First-principles data

Nb2Se (P4/nmm) by PBEsol+DMFT → linear specific heat coefficient γ 4.644 mJ/(mol K²)
Hf3Zr2 (Cmcm) by DFT (r2SCAN) → energy above the hull (EAH) 26 meV atom⁻¹, cohesive energy 6.09 eV atom⁻¹, DOS at EF 0.68 per eV per atom, Sommerfeld constant without mass enhancement 8.00 mJ/(mol K²), density 10.45 g/cm³, formation energy with SOC 0.006 eV atom⁻¹
Nb5Rh4Zn (#123) by DFT (r2SCAN) → energy above the hull (EAH) 84 meV atom⁻¹, cohesive energy 5.91 eV atom⁻¹, DOS at EF 0.75 per eV per atom, Sommerfeld constant without mass enhancement 17.6 mJ/(mol K²), density 9.97 g/cm³
Tl3PrS3 (R-3) by r2SCAN+rVV10, harmonic, at constant volume → CV(298 K) from r2SCAN harmonic phonons 168.0 J/(mol K)
Ba2CuO3 (Immm), -1% uniaxial strain along [001] by PBEsol+DMFT → linear specific heat coefficient γ 1.956 mJ/(mol K²)
HfCuGa5 (#123) by DFT (r2SCAN) → energy above the hull (EAH) 84 meV atom⁻¹, cohesive energy 3.69 eV atom⁻¹, DOS at EF 0.30 per eV per atom, Sommerfeld constant without mass enhancement 5.04 mJ/(mol K²), density 8.47 g/cm³, formation energy with SOC -0.193 eV atom⁻¹
Y5Mg4Pd (P4/mmm) by DFT (r2SCAN) → energy above the hull (EAH) 23 meV atom⁻¹, cohesive energy 3.41 eV atom⁻¹, DOS at EF 0.74 per eV per atom, Sommerfeld constant without mass enhancement 17.5 mJ/(mol K²), density 4.10 g/cm³
CaNiTi(PO4)3 (#161) by r2SCAN+U → energy above the hull (EAH) 64 meV atom⁻¹, DOS at EF 0.08 per eV per atom, Sommerfeld constant without mass enhancement 3.2 mJ/(mol K²), density 3.15 g/cm³
Sc4Ir7Ge6 (Im-3m) by DFT (r2SCAN) → gravimetric heat capacity (T = 300 K) 0.209 J/g·K, Cel 5 J/(mol K)
ZrIrPtCu (#47) by DFT (r2SCAN) → energy above the hull (EAH) 27 meV atom⁻¹, cohesive energy 6.35 eV atom⁻¹, DOS at EF 0.21 per eV per atom, Sommerfeld constant without mass enhancement 2.00 mJ/(mol K²), density 14.7 g/cm³, formation energy with SOC -0.733 eV atom⁻¹
Ti6Pb2O (P-3m1) by DFT (r2SCAN) → energy above the hull (EAH) 0.0 meV atom⁻¹, cohesive energy 4.83 eV atom⁻¹, DOS at EF 0.77 per eV per atom, Sommerfeld constant without mass enhancement 16.29 mJ/(mol K²), density 7.97 g/cm³, formation energy with SOC -0.768 eV atom⁻¹
Ti2Co (#227), j: 0.0, double counting: fixed, bands: pbesol, kelvin: 600 by PBEsol+DMFT at 600 K with J = 0 eV and a fixed double counting, paramagnetic → paramagnetic DMFT band gap 0.0 eV, mass renormalisation factor within DMFT 1.18, coefficient of the T-linear electronic heat capacity per formula unit in DMFT 11.0 mJ/(mol K²), maximum persistent local magnetic moment along one axis in the paramagnetic state (DMFT) 0.10 μ_B, largest instantaneous local magnetic moment along one axis from DMFT 1.50 μ_B [experimental value: Ti2Co (Fd-3m): band gap = 0 eV (a metal, no gap), Sommerfeld coefficient = 5.85 mJ/(mol K²) (by heat capacity, on a single crystal)]